Within r2SCAN+U, HoMnO3 (P63cm) is found to have a cell volume per atom of 12.3 Å^3/atom. Measurements on it find a volume of 12.43 Å³/atom (diffraction). Within SOGGA11, AlGa3NSbAs2 (Pm) is found to have a calculated energy gap of 0.00 eV. Within r2SCAN, ZnSc2 (Cmcm) is found to have an EFG Vzz (Zn) of -1.17 ×10²¹ V/m², a quadrupole asymmetry parameter for zinc of 0.17, an unsigned quadrupole coupling constant (QCC) of Zn of 3.45 MHz and a highest ν_NQR(Zn) of 1.03 MHz. Within r2SCAN+rVV10, AsTeCl (P3m1) (at 300 K) is found to have a frequency at 50% cumulative lattice thermal conductivity for 100 nm grains of 53 cm⁻¹ and a frequency at 90% cumulative lattice thermal conductivity for 100 nm grains of 135 cm⁻¹. Within r2SCAN+rVV10, SnCaN2 (R-3m) (temperature: 300) is found to have a κL along the highest-κ direction at 300 K (r2SCAN, BTE) of 19.94 W/(m·K), an average lattice thermal conductivity κL at 300 K without isotope scattering (Boltzmann transport equation, r2SCAN) of 18.62 W/(m·K), a four-phonon scattering rate of heat-carrying phonons normalized to their total rate at 300 K (Boltzmann equation, r2SCAN functional) of 3.7 %, a phonon mean free path at 50% cumulative lattice thermal conductivity at 300 K (BTE, r2SCAN) of 39.6 nm, an a-axis lattice thermal conductivity at 300 K (r2SCAN, phonon BTE) of 19.94 W/(m·K) and a r2SCAN lattice thermal conductivity κL in the b direction at 300 K from the phonon Boltzmann equation of 19.94 W/(m·K). HfRb2I4Br2 (I4/mmm) was studied in r2SCAN+rVV10 shifted to the HSE06 gap, where its n⊥c (λ = 589 nm) equals 2.14 and its refractive index at 589 nm for light polarized along c equals 2.06. Within r2SCAN, ScGa2AlN4 (Pmm2) (+3% uniaxial strain along [100]) is found to have a distance from Al to its farthest first-shell neighbor of 1.944 Å and a strain averaged over the two transverse directions of -0.856 %. AlIrMg2 (P63/mmc) was studied in r2SCAN, where its mean atoms-in-molecules (AIM) charge on Mg equals 1.53 e, its mean atoms-in-molecules (AIM) charge on Ir equals -4.65 e and its mean atoms-in-molecules (AIM) charge on Al equals 1.58 e. The (100) surface of SrBi2Ta2O9 (Aea2) (ending in half a plane of O over SrBi2Ta2O3, from the bulk band edges) was studied in r2SCAN, where its conduction band minimum below the vacuum level equals 4.33 eV. When SrBi2Ta2O9 (Cmc21) is measured, the surface electron affinity is 3.4 eV (film, XPS). Within r2SCAN+rVV10, PtSbTe (Pmn21) is found to have a distance between the nearest platinum and antimony atoms of 2.66 Å and a distance between the nearest platinum and tellurium atoms of 2.72 Å. TlBa2TaO6 (I4/m) was studied in HSE06, where its calculated energy gap equals 3.78 eV. Within r2SCAN with HSE06 band edges, a native Ti interstitial in LiNbO3-type TiMgO3 (remark: further charges may be stable) is found to have an ε(+4/+3) − Ev of 2.96 eV, an Ec − ε(+4/+3) of 2.15 eV, an ε(+3/+2) − Ev of 3.57 eV and an Ec − ε(+3/+2) of 1.54 eV.